DFT results

| compound | symmetry | system | theory | remark | result | experimental value |
|---|---|---|---|---|---|---|
| K2LiVF6 | Fm-3m | - | r2SCAN+U | - | crystal density 3.26 g/cm³; energy above the convex hull of competing phases -33 meV/atom | - |
| T2-MgAl₂C₂ | P3̄m1, no. 164 | +1.6% equibiaxial strain in (112̄0) | PBEsol | - | conduction-band effective mass 0.36 m_e | - |
| Fe₃O₂F₅ | Cc, no. 9 | - | r2SCAN+U | - | heat of formation -2.30 eV atom⁻¹ | - |
| AgAlGeSe₄ | I4̄, no. 82 | - | an optimally tuned hybrid with spin-orbit coupling | - | theoretical band-gap energy 2.93 eV | AgAlGeSe4 (phase not stated): band gap 2.02 eV |
| ZnGeAs₂ | P4̄m2, no. 115 | - | PBE | - | V/N 23.5 Å3/atom | ZnGeAs2 (I-42d): volume 22.40 Å³/atom (diffraction) |
| cubic MoO₃ | - | nonmagnetic calculation | PBE | - | theoretical band-gap energy 0.00 eV | MoO3 (Pnma): band gap 2.9 eV (direct) |
| wurtzite BP | P6₃mc, no. 186 | - | PBEsol | - | polycrystalline transverse sound velocity 7.381 km s⁻¹; Debye temperature from elastic wave velocities 1066 K | BP (F-43m): Debye temperature 985 K |
| BaPbSn₂O₆ | Imm2, no. 44 | temperature: 300, carriers: electrons, doping: 19 | r2SCAN | - | AMSET-calculated n-type mobility at room temperature along the axis with the second-highest mobility 60 cm2/V·s; Fröhlich scattering fraction for electrons in the impurity-free crystal at room temperature 96 %; μe (n = 10¹⁹ cm⁻³, 300 K, AMSET) 111 cm2/V·s; electron conductivity σn at room temperature (10¹⁹ electrons/cm³, AMSET) 179 S/cm; electron deformation potential 11.10 eV; ε_inf specified in the AMSET settings 4.8 | - |
| Pb₃SnTe₄ | R3̄m, no. 166 | - | r2SCAN+rVV10 | - | wavenumber of the softest optical phonon 25 cm⁻¹; ω_max(Γ) with LO–TO splitting 131 cm⁻¹ | - |
| RbCaBr₃ | Pnma, no. 62 | - | DD-r2SCANH with spin-orbit coupling | - | smallest vertical gap relative to the band gap Eg, both from DD-r2SCANH 0.00 eV | - |
| CaZnC₃ | P6/mmm, no. 191 | - | PBEsol | - | crystal density 3.46 g/cm³; total DOS at the Fermi energy 0.42 per eV per atom | - |
| Ti5HfCN5 | P3m1 | - | PET-OMAD-S (machine-learned potential) | without LO-TO splitting | ω_max(Γ) 677 cm⁻¹ | - |